rhombohedral cesium germanium iodide (R3m) | PBE | a: 8.519 angstrom | unit cell dimension c: 10.956 angstrom; vs expt.: a = 8.358, c = 10.61 Å (293 K, diffraction)
monoclinic PbIn₂NpBr₈ (P2/m) | r2SCAN+rVV10 | average electron effective mass: 9.00 m0
monoclinic GaPS₂Se₂ (C2) | LDA | lowest zone-center optical phonon frequency (negative if imaginary): 54.69 cm^-1
cubic Co₂CrGa (Fm-3m), (111)-oriented surface, Co termination above Ga | r²SCAN | electron work function: 3.63 eV
1L PbI₂ supported on Al(111) | r2SCAN+rVV10 with HSE06 band edges (remark: this method failed a lab check: a barrier's change between two contacts, against spectra) | p-type SBH: 2.657 eV
hexagonal La₄Zn₃Si₅ (P-6m2), In(Zn) defect (site 2 of 2), 1 in every 9 substituted | HSE06 (remark: doubtful) | substitutional energy: 0.27 eV
half-Heusler TiNiGe (F-43m) | HSE06 | calculated smallest direct band-gap energy E_g,dir: 1.85 eV | calculated band-gap energy (incl. SOC): 0.86 eV
MoP(0001) [P-6m2]/Ba₃P₂O₈(0001) [R-3m] | r2SCAN+rVV10 (remark: this method failed a lab check: work of separation) | work of separation per unit area: 0.613 J/m²